First-principles data

Calculations on orthorhombic Cu₄Er₃Ge₄ in Immm with r²SCAN yield an unscreened plasma frequency of 3.23 eV, a square root of the mean-square Fermi velocity of 6.20 ×10⁵ m/s, a ρ·λ of 30.7 ×10⁻¹⁶ Ω m², a lowest free-carrier plasma energy of 2.57 eV, an ω_p,max of 3.97 eV and a product of resistivity and electron mean free path along the most favourable axis of 22.1 ×10⁻¹⁶ Ω m². With r²SCAN, we obtain for monoclinic Bi₃AgO₆ in P2/m a shear modulus of 32.5 GPa, a Young's modulus E of 86.7 GPa, a Poisson's ratio ν of 0.33, a crystallographic density D_x of 9.01 g/cm3, a bulk modulus B of 77.2 GPa and a Ranganathan–Ostoja-Starzewski anisotropy index of 1.7. With r2SCAN + SOC, we obtain for CB electrons in tetragonal GaAg₂BSe₄ in I-4 a Seebeck coefficient at 600 K and a carrier concentration of 1e+18 cm⁻³ of -328 μV/K, a Seebeck coefficient at 600 K and a carrier concentration of 1e+19 cm⁻³ of -150 μV/K and a Seebeck coefficient at 600 K and a carrier concentration of 1e+20 cm⁻³ of -48 μV/K. With r²SCAN, we obtain for monoclinic ZrMn₂Tl₂S₄ in C2/m a nearest-neighbour Mn–S distance of 2.33 Å, a nearest-neighbour Zr–S distance of 2.65 Å and a nearest-neighbour Tl–S distance of 3.22 Å. Calculations on tetragonal LiBO₂ with r²SCAN yield an electron polaron coupling constant α of 1.78, a binding energy of the electron polaron of 217 meV, a polaronic electron mass of 0.76 m0, a Fröhlich electron-phonon coupling parameter for holes of 3.32, a binding energy of the hole polaron of 413 meV and a polaron effective mass m_p* (holes) of 3.9 m0. With r²SCAN, we obtain for tetragonal CuYCa₂ in P4mm a 3d-projected local density of states at the Fermi level per eV per calcium atom of 0.39, a 4d-projected local density of states at the Fermi level per eV per yttrium atom of 1.02 and a 3d-projected local density of states at the Fermi level per eV per copper atom of 0.086. With HSE06, we obtain for tetragonal Sn₅RuU in P4/mmm a calculated band-gap energy of 0.00 eV. With r²SCAN, we obtain for orthorhombic Ni₅Co₂V in Fmm2 an enthalpy of formation of -0.03 eV per atom. Calculations on triclinic Sn₁₂Pt₁₈Sb₂₄Cl in P1 (spin-restricted) with r²SCAN yield a crystallographic density D_x of 10.07 g/cm3, an atomisation energy per atom of 4.18 eV per atom and an electronic DOS g(E_F) of 0.264 per eV per atom. With r2SCAN + SOC, we obtain for hole-type charge carriers in monoclinic AlLa₂N₃ in C2/c a Seebeck coefficient at room temperature and a carrier concentration of 1e+18 cm⁻³ of 630 μV/K, a Seebeck coefficient at room temperature and a carrier concentration of 1e+19 cm⁻³ of 432 μV/K, a Seebeck coefficient at room temperature and a carrier concentration of 1e+20 cm⁻³ of 239 μV/K and a Seebeck coefficient at room temperature and a carrier concentration of 1e+21 cm⁻³ of 85 μV/K. Calculations on SrMnPu2N4 in Cmcm with r²SCAN yield a largest sphere-integrated spin magnetisation of 3.71 μ_B and an energy change from the most favourable altermagnetic order to the most favourable competing order of -87 meV per magnetic atom. Calculations on rhombohedral ZnRh₄HfSc₂ in R-3m with r²SCAN yield a Zn 3d orbital occupancy per atom of 10 and a centre of gravity of the occupied Zn 3d states with respect to the Fermi energy of -7.23 eV. With HSE06, we obtain for hexagonal Nb₃Ta₂HfN₆ in P-6m2 a density of electronic states g(E) within roughly 0.4 eV on either side of the Fermi level of 0.140 states/eV per atom. With r²SCAN, we obtain for monoclinic Li₆SeBr₂Cl₂ in C2/m a r2SCAN band gap before spin-orbit correction of 4.15 eV. With r2SCAN with HSE06 band edges, we obtain for La on Ca's site in CaAgScS3 in P21/m a charge-state transition level (+/0) referenced to the VBM of 1.54 eV and a charge-state transition level (+/0) under the CBM of 0.02 eV. Calculations on LiMoSiO4 in Cmcm with r2SCAN+U yield a magnitude of C_Q(Mo) of 4.74 MHz, a highest nuclear quadrupole resonance frequency of molybdenum of 1.40 MHz, an EFG tensor eigenvalue V_zz for Si of 2.14 ×10²¹ V/m² and a (V_xx − V_yy)/V_zz at the Si site of 0.93. Calculations on K2NiO2 in I4/mmm with r2SCAN+U and HSE06 yield a frequency of the highest polar LO mode of 898 cm⁻¹. Calculations on hexagonal SrO in P6₃/mmc ((11-20)-plane biaxial strain: -1%) with HSE06 yield an atomic volume of 16.7 Å³ per atom. Measurements on unstrained SrO (Fm-3m) find a volume of 14.99 Å³/atom (diffraction). With r2SCAN+rVV10, we obtain for orthorhombic Bi₃Co₂La₇ in Cmmm an atomic volume of 29.9 Å³ per atom. With HSE06 + SOC, we obtain for CB electrons in trigonal GeSi₃O₈ in P3₂21 a Seebeck coefficient at 600 K and a carrier concentration of 1e+18 cm⁻³ of -502 μV/K, a Seebeck coefficient at 600 K and a carrier concentration of 1e+19 cm⁻³ of -306 μV/K and a Seebeck coefficient at 600 K and a carrier concentration of 1e+20 cm⁻³ of -131 μV/K. Calculations on tetragonal Np₂O₂BrCl in P4mm with r2SCAN+U yield a Np 6d orbital occupancy per atom of 1.2, an occupied Np 6d band center relative to the valence band maximum of -4.95 eV, a Np 5f orbital occupancy per atom of 4.2, an occupied Np 5f band center relative to the valence band maximum of -0.64 eV, an O 2p orbital occupancy per atom of 4.7 and an occupied O 2p band center relative to the valence band maximum of -4.40 eV. With r²SCAN, we obtain for orthorhombic Ga₂Au₅Ba in Pnma an EFG tensor eigenvalue V_zz for Ba of -3.37 ×10²¹ V/m², a (V_xx − V_yy)/V_zz at the Ba site of 0.92, a magnitude of C_Q(Ba) of 19.2 MHz and a highest nuclear quadrupole resonance frequency of barium of 10.9 MHz. Calculations on tetragonal CuZrGe₂ in P4/nmm with r²SCAN yield a root-mean-square displacement of Zr along one axis at 0 K of 0.035 Å, a root-mean-square displacement of Cu along one axis at 0 K of 0.043 Å and a root-mean-square displacement of Ge along one axis at 0 K of 0.040 Å. Calculations on monoclinic LaGeN₂ in C2/c with HSE06 yield a calculated smallest valence-to-conduction band separation at the same k-point of 2.15 eV and a calculated energy gap including spin-orbit interaction of 2.15 eV. Calculations on monoclinic Ni₈B₂As in C2/m with r²SCAN yield a DOS at E_F of 0.61 per eV per atom. With r²SCAN, we obtain for Sn in P6/mmm an unscreened Drude plasma energy of 10.33 eV, a smallest principal value of unscreened ħω_p of 10.07 eV, a lowest bulk plasmon energy of 13.60 eV, a −ε_1/ε_2 at 633 nm of 0.90, a solar absorptance at zero transmittance of 15 % and a light transmittance τ_v of a 10 nm layer of 10 %. With r²SCAN, we obtain for Ti4Co2AgIn4 in P2/m a shear modulus of 55.6 GPa, a Young's modulus E of 142 GPa, a Poisson's ratio ν of 0.28, a crystallographic density D_x of 7.52 g/cm3, a bulk modulus B of 105 GPa and a Ranganathan–Ostoja-Starzewski anisotropy index of 0.17. With r²SCAN, we obtain for orthorhombic WScN₃ in Ama2 an electron effective mass m* of 0.97 m0. Calculations on tetragonal V₅Se₄(1 1 0) in I4/m (19.5-Å-thick slab) with r²SCAN yield an E_surf of 0.54 J m⁻². With r2SCAN+rVV10, we obtain for tetragonal CdHgMg₂S₄ in I-42m a net magnetic moment μ of 0.00 μB per atom. Calculations on MgTi2O5 in Cmcm (at 300 K) with r²SCAN yield a κ_L,a of 5.5 W m⁻¹ K⁻¹, a lattice thermal conductivity κ_l in the b direction of 3.6 W m⁻¹ K⁻¹ and a lattice thermal conductivity along the c axis of 3.8 W m⁻¹ K⁻¹. With PBEsol + SOC, we obtain for orthorhombic Al₅Au₂Sr in Immm an electron–phonon coupling constant λ of 0.37, a share of the total EPC constant due to the three lowest-frequency phonon branches of 23 %, a T_c of 0.13 K, a superconducting Tc from anisotropic theory of 0.13 K, a Tc (McMillan) of 0.16 K and a T_c^AD of 0.16 K.